Computed values

r2SCAN meta-GGA gives LaNi2Si2 (space group I4/mmm) an isochoric molar heat capacity at 50 K of 30.0 J/(mol K), an isochoric molar heat capacity at 100 K of 69.0 J/(mol K), an isochoric molar heat capacity at 200 K of 103.5 J/(mol K), an isochoric molar heat capacity at 298 K of 114.0 J/(mol K), an isochoric molar heat capacity at 600 K of 122.0 J/(mol K) and an isochoric molar heat capacity at 1000 K of 123.5 J/(mol K).
r2SCAN meta-GGA gives Na3Ca2BiO6 (space group Fddd) an isochoric molar heat capacity at 50 K of 32 J/(mol K), an isochoric molar heat capacity at 100 K of 108 J/(mol K), an isochoric molar heat capacity at 200 K of 209 J/(mol K), an isochoric molar heat capacity at 298 K of 251 J/(mol K), an isochoric molar heat capacity at 600 K of 286 J/(mol K) and an isochoric molar heat capacity at 1000 K of 294 J/(mol K).
r2SCAN meta-GGA gives UVSe3 (space group Pnma) an isochoric molar heat capacity at 50 K of 45.0 J/(mol K), an isochoric molar heat capacity at 100 K of 88.0 J/(mol K), an isochoric molar heat capacity at 200 K of 113.0 J/(mol K), an isochoric molar heat capacity at 298 K of 119.5 J/(mol K), an isochoric molar heat capacity at 600 K of 123.5 J/(mol K) and an isochoric molar heat capacity at 1000 K of 124.0 J/(mol K).
r2SCAN meta-GGA predicts that ZnPtTeO6 (space group P42nm) has an isochoric molar heat capacity at 50 K of 19.8 J/(mol K), an isochoric molar heat capacity at 100 K of 63.9 J/(mol K), an isochoric molar heat capacity at 200 K of 126.9 J/(mol K), an isochoric molar heat capacity at 298 K of 164.7 J/(mol K), an isochoric molar heat capacity at 600 K of 205.2 J/(mol K) and an isochoric molar heat capacity at 1000 K of 216.9 J/(mol K).
r2SCAN+U predicts that Mn2Fe(PO4)3 (space group C2/c) has an isochoric molar heat capacity at 50 K of 43 J/(mol K), an isochoric molar heat capacity at 100 K of 119 J/(mol K), an isochoric molar heat capacity at 200 K of 229 J/(mol K), an isochoric molar heat capacity at 298 K of 295 J/(mol K), an isochoric molar heat capacity at 600 K of 389 J/(mol K) and an isochoric molar heat capacity at 1000 K of 425 J/(mol K).
r2SCAN meta-GGA gives LaCr4Al8 (space group I4/mmm) an isochoric molar heat capacity at 50 K of 42 J/(mol K), an isochoric molar heat capacity at 100 K of 150 J/(mol K), an isochoric molar heat capacity at 200 K of 257 J/(mol K), an isochoric molar heat capacity at 298 K of 291 J/(mol K), an isochoric molar heat capacity at 600 K of 316 J/(mol K) and an isochoric molar heat capacity at 1000 K of 321 J/(mol K).
r2SCAN meta-GGA gives SrZrO3 (space group Pnma) an isochoric molar heat capacity at 50 K of 19.0 J/(mol K), an isochoric molar heat capacity at 100 K of 49.0 J/(mol K), an isochoric molar heat capacity at 200 K of 85.5 J/(mol K), an isochoric molar heat capacity at 298 K of 102.0 J/(mol K), an isochoric molar heat capacity at 600 K of 118.0 J/(mol K) and an isochoric molar heat capacity at 1000 K of 122.0 J/(mol K). Measurements on it find a heat capacity of 103.4 J/(mol K) (powder, 298.15 K, drop calorimetry).
r2SCAN meta-GGA gives ThCr2Si2-type LaCo2Si2 an isochoric molar heat capacity at 50 K of 23.0 J/(mol K), an isochoric molar heat capacity at 100 K of 60.0 J/(mol K), an isochoric molar heat capacity at 200 K of 98.0 J/(mol K), an isochoric molar heat capacity at 298 K of 111.0 J/(mol K), an isochoric molar heat capacity at 600 K of 121.0 J/(mol K) and an isochoric molar heat capacity at 1000 K of 123.5 J/(mol K).
r2SCAN meta-GGA gives MgPd2PtO6 (space group Cmmm) an isochoric molar heat capacity at 50 K of 21 J/(mol K), an isochoric molar heat capacity at 100 K of 65 J/(mol K), an isochoric molar heat capacity at 200 K of 138 J/(mol K), an isochoric molar heat capacity at 298 K of 182 J/(mol K), an isochoric molar heat capacity at 600 K of 228 J/(mol K) and an isochoric molar heat capacity at 1000 K of 241 J/(mol K).
r2SCAN+rVV10 gives rhombohedral CsGeCl3 (space group R3m) an isochoric molar heat capacity at 50 K of 67.5 J/(mol K), an isochoric molar heat capacity at 100 K of 97.5 J/(mol K), an isochoric molar heat capacity at 200 K of 115.5 J/(mol K), an isochoric molar heat capacity at 298 K of 120.5 J/(mol K), an isochoric molar heat capacity at 600 K of 123.5 J/(mol K) and an isochoric molar heat capacity at 1000 K of 124.5 J/(mol K).
r2SCAN+rVV10 predicts that double perovskite Cs2NaTbCl6 has an isochoric molar heat capacity at 50 K of 127 J/(mol K), an isochoric molar heat capacity at 100 K of 189 J/(mol K), an isochoric molar heat capacity at 200 K of 229 J/(mol K), an isochoric molar heat capacity at 298 K of 239 J/(mol K), an isochoric molar heat capacity at 600 K of 247 J/(mol K) and an isochoric molar heat capacity at 1000 K of 248 J/(mol K).
r2SCAN+rVV10 gives MgZnSe2 (space group P-4m2) an isochoric molar heat capacity at 50 K of 30.8 J/(mol K), an isochoric molar heat capacity at 100 K of 60.8 J/(mol K), an isochoric molar heat capacity at 200 K of 85.6 J/(mol K), an isochoric molar heat capacity at 298 K of 92.8 J/(mol K), an isochoric molar heat capacity at 600 K of 98.0 J/(mol K) and an isochoric molar heat capacity at 1000 K of 99.2 J/(mol K).
r2SCAN meta-GGA predicts that Zr3Al4C6 (space group R-3m) has an isochoric molar heat capacity at 50 K of 14 J/(mol K), an isochoric molar heat capacity at 100 K of 69 J/(mol K), an isochoric molar heat capacity at 200 K of 168 J/(mol K), an isochoric molar heat capacity at 298 K of 228 J/(mol K), an isochoric molar heat capacity at 600 K of 294 J/(mol K) and an isochoric molar heat capacity at 1000 K of 312 J/(mol K).
r2SCAN meta-GGA predicts that Ag2ZnIn2S5 (space group Cm) has an isochoric molar heat capacity at 50 K of 87 J/(mol K), an isochoric molar heat capacity at 100 K of 150 J/(mol K), an isochoric molar heat capacity at 200 K of 211 J/(mol K), an isochoric molar heat capacity at 298 K of 230 J/(mol K), an isochoric molar heat capacity at 600 K of 244 J/(mol K) and an isochoric molar heat capacity at 1000 K of 248 J/(mol K).
r2SCAN meta-GGA predicts that LiRuIn2 (space group Fm-3m) has an isochoric molar heat capacity at 50 K of 33.2 J/(mol K), an isochoric molar heat capacity at 100 K of 63.2 J/(mol K), an isochoric molar heat capacity at 200 K of 85.6 J/(mol K), an isochoric molar heat capacity at 298 K of 92.4 J/(mol K), an isochoric molar heat capacity at 600 K of 98.0 J/(mol K) and an isochoric molar heat capacity at 1000 K of 99.2 J/(mol K).
r2SCAN+U gives gamma-LiFeO2 an isochoric molar heat capacity at 50 K of 5.6 J/(mol K), an isochoric molar heat capacity at 100 K of 24.0 J/(mol K), an isochoric molar heat capacity at 200 K of 58.8 J/(mol K), an isochoric molar heat capacity at 298 K of 76.4 J/(mol K), an isochoric molar heat capacity at 600 K of 92.8 J/(mol K) and an isochoric molar heat capacity at 1000 K of 97.2 J/(mol K). When LiFeO2 (phase not stated) is measured, the heat capacity is 19.81 cal/(mol K) (298.15 K).
r2SCAN meta-GGA gives S-phase MgCuAl2 an isochoric molar heat capacity at 50 K of 15.6 J/(mol K), an isochoric molar heat capacity at 100 K of 49.6 J/(mol K), an isochoric molar heat capacity at 200 K of 81.2 J/(mol K), an isochoric molar heat capacity at 298 K of 90.4 J/(mol K), an isochoric molar heat capacity at 600 K of 97.2 J/(mol K) and an isochoric molar heat capacity at 1000 K of 98.8 J/(mol K).
r2SCAN meta-GGA gives SrBi6O4(PO4)4 (space group P-1) an isochoric molar heat capacity at 50 K of 143 J/(mol K), an isochoric molar heat capacity at 100 K of 285 J/(mol K), an isochoric molar heat capacity at 200 K of 459 J/(mol K), an isochoric molar heat capacity at 298 K of 558 J/(mol K), an isochoric molar heat capacity at 600 K of 694 J/(mol K) and an isochoric molar heat capacity at 1000 K of 741 J/(mol K).
r2SCAN meta-GGA predicts that Ca2ScTaO6 (space group P21/m) has an isochoric molar heat capacity at 50 K of 25 J/(mol K), an isochoric molar heat capacity at 100 K of 80 J/(mol K), an isochoric molar heat capacity at 200 K of 158 J/(mol K), an isochoric molar heat capacity at 298 K of 196 J/(mol K), an isochoric molar heat capacity at 600 K of 233 J/(mol K) and an isochoric molar heat capacity at 1000 K of 243 J/(mol K).
r2SCAN+U gives Ca5CoO6 (space group C2/m) an isochoric molar heat capacity at 50 K of 26 J/(mol K), an isochoric molar heat capacity at 100 K of 102 J/(mol K), an isochoric molar heat capacity at 200 K of 208 J/(mol K), an isochoric molar heat capacity at 298 K of 251 J/(mol K), an isochoric molar heat capacity at 600 K of 286 J/(mol K) and an isochoric molar heat capacity at 1000 K of 294 J/(mol K).
r2SCAN+rVV10 predicts that CsLuSe2 (space group R-3m) has an isochoric molar heat capacity at 50 K of 49.6 J/(mol K), an isochoric molar heat capacity at 100 K of 80.4 J/(mol K), an isochoric molar heat capacity at 200 K of 94.0 J/(mol K), an isochoric molar heat capacity at 298 K of 97.2 J/(mol K), an isochoric molar heat capacity at 600 K of 99.2 J/(mol K) and an isochoric molar heat capacity at 1000 K of 99.6 J/(mol K).
r2SCAN meta-GGA predicts that Na2Zn(PO4)(OH) (space group P21/c) has an isochoric molar heat capacity at 50 K of 35 J/(mol K), an isochoric molar heat capacity at 100 K of 83 J/(mol K), an isochoric molar heat capacity at 200 K of 138 J/(mol K), an isochoric molar heat capacity at 298 K of 170 J/(mol K), an isochoric molar heat capacity at 600 K of 214 J/(mol K) and an isochoric molar heat capacity at 1000 K of 231 J/(mol K).
r2SCAN+rVV10 predicts that Sr6N2Te3 (space group R-3c) has an isochoric molar heat capacity at 50 K of 114 J/(mol K), an isochoric molar heat capacity at 100 K of 192 J/(mol K), an isochoric molar heat capacity at 200 K of 243 J/(mol K), an isochoric molar heat capacity at 298 K of 258 J/(mol K), an isochoric molar heat capacity at 600 K of 271 J/(mol K) and an isochoric molar heat capacity at 1000 K of 273 J/(mol K).
r2SCAN+rVV10 predicts that RhPS4 (space group P-1) has an isochoric molar heat capacity at 50 K of 24.6 J/(mol K), an isochoric molar heat capacity at 100 K of 62.4 J/(mol K), an isochoric molar heat capacity at 200 K of 107.4 J/(mol K), an isochoric molar heat capacity at 298 K of 126.0 J/(mol K), an isochoric molar heat capacity at 600 K of 142.8 J/(mol K) and an isochoric molar heat capacity at 1000 K of 147.0 J/(mol K).